Task: estimate the r²SCAN result for the vanadium manganese germanide V6Mn5Ge (Immm, no. 71).
Answer: volume 13.6 Å³/atom

Q: What does vdW-DF3-opt2 give for zircon-type TbVO4?
A: The volume is 13.4 Å³/atom.
When it is measured, the volume is 13.58 Å³/atom (diffraction).

Q: What does r2SCAN+rVV10 give for a random solid solution of Sn0.889Hf0.111Se2 (P-3m1, no. 164)?
A: The volume is 26.3 Å³/atom.

Q: What does r²SCAN give for Zr3WFe8 intermetallic (R3m, no. 160)?
A: The volume is 14.4 Å³/atom.

Q: What does r2SCAN+rVV10 give for Pd3P4S2 (Pbca, no. 61)?
A: The volume is 17.6 Å³/atom.

Task: estimate the r²SCAN result for Ag2SnTe2S (Cmc21).
Answer: volume 30.2 Å³/atom

Task: estimate the rVV10 result for Hf2PtSe3STe2 (Cm, no. 8).
Answer: volume 25.9 Å³/atom

Task: estimate the HSE06+D3(BJ) result for the yttrium nitride Y2N (R-3m, no. 166).
Answer: volume 20.0 Å³/atom